Simulation summary

BLYP run on elpasolite Br6Cs2NaY, +1.6% biaxial strain in the (001) plane finished: volume per atom = 39.5 Å³ per atom [experiment: unstrained Br6Cs2NaY (Fm-3m): volume = 36.12 Å³/atom (diffraction)]
r2SCAN meta-GGA run on IrO3Ru [Pm] finished: volume per atom = 11.0 Å³ per atom
r²SCAN+D4 run on BiSSbSeTe [Cm] finished: volume per atom = 29.8 Å³ per atom
r2SCAN meta-GGA run on Cu2GeS4Sr [C2] finished: volume per atom = 21.2 Å³ per atom [experiment: Cu2GeS4Sr (P32): volume = 20.81 Å³/atom (diffraction)]
r²SCAN+rVV10 run on CrRbSe4Sn [Pm] finished: volume per atom = 28.9 Å³ per atom
r2SCAN meta-GGA run on ordered NaBeAs0.25P0.75 [I4mm] finished: volume per atom = 16.1 Å³ per atom
HSE06 hybrid DFT run on ordered Cd0.4Hg0.4Zn0.2Se [R3m] finished: volume per atom = 28.0 Å³ per atom
r2SCAN meta-GGA run on RuSbTe [Pnma] finished: volume per atom = 23.7 Å³ per atom